DFT results

BeCN$_{2}$ (I$\bar{4}$2d); r²SCAN; volumetric mass density: 2.16 g/cm^3; cohesive energy: 5.78 eV per atom
antifluorite Li$_{2}$O; WC; mean atomic volume: 8.3 A^3/atom [experiment: volume 8.23 Å³/atom (diffraction)]
CrSeCl (P3m1); r²SCAN+rVV10; E$_{f}$: -1.18 eV per atom
Cs4BaI6 (I4/mmm); r²SCAN+rVV10; mean atomic volume: 46.5 A^3/atom
rock-salt BaTe; GW (G0W0 from PBEsol); calculated direct band gap: 2.815 eV
titanium platinum sulfide (TiPtS$_{4}$) (P2/m); rev-vdW-DF2 (remark: doubtful); conduction-band effective mass: 1.47 mₑ
aluminum scandium indium nitride (AlScIn$_{2}$N$_{4}$) (I$\bar{4}$m2); PET-OMat-S (machine-learned potential) (remark: without LO-TO splitting); highest optical phonon frequency at Γ: 543 cm⁻¹
Cu on the Pd(100) seed (0.02 ML/s deposition at 300 K); PBE hop and exchange barriers with kinetic Monte Carlo; atoms entering the seed layer via the exchange mechanism: 0.0 %
HfTiN2 (P-6m2), (11-20) surface, 7.6 Å film; GGA-PBE; work function φ: 3.84 eV
Ga2NP (P-4m2); GGA-PBEsol; incompressibility: 118 GPa
CoCuBe2 (P4/mmm); r²SCAN; net spin moment: 0.00 μB/atom
aluminum indium nitride (AlIn$_{3}$N$_{4}$) (Cm), (010) biaxial strain, ε = -2.25%; r²SCAN; calculated bandgap: 0.94 eV
Cu$_{3}$AuB$_{4}$Se$_{8}$ (P$\bar{4}$); HSE; calculated bandgap: 2.46 eV
tantalum beryllium boride (Ta$_{3}$BeB$_{5}$) (P$\bar{6}$2m); r²SCAN; volumetric mass density: 11.98 g/cm^3; E$_{compound}$ − E$_{competing}$ phases: 15 meV atom⁻¹; cohesive energy: 7.24 eV per atom; Fermi-level density of states: 0.20 per eV per atom
Ba$_{4}$InSn$_{3}$ intermetallic (Pmm2); r²SCAN; intrinsic resistivity at 300 K: 91.6 μΩ·cm
Cd$_{2}$ZnSeTe$_{2}$ (I$\bar{4}$m2); GGA-PBEsol; m$_{h}$* (harmonic average over directions): 0.141 mₑ; VRH shear modulus G: 17.21 GPa; modulus of elasticity (Hill average): 46.10 GPa; c$_{11}$: 75.29 GPa; c$_{12}$: 26.78 GPa